According to r²SCAN+U, triclinic CaCrP<sub>2</sub>O<sub>7</sub> in P-1, no. 2 has an equilibrium volume at 300 K of 12.26 Å³ per atom, a density ρ at T = 300 K of 3.28 g/cm^3, a static bulk modulus of 67 GPa, a bulk modulus at 0 K of 66 GPa, a bulk modulus at 300 K of 63 GPa and a constant-pressure heat capacity at 300 K of 183 J/(mol K). In the lab, it shows a volume of 11.85 Å³/atom (diffraction).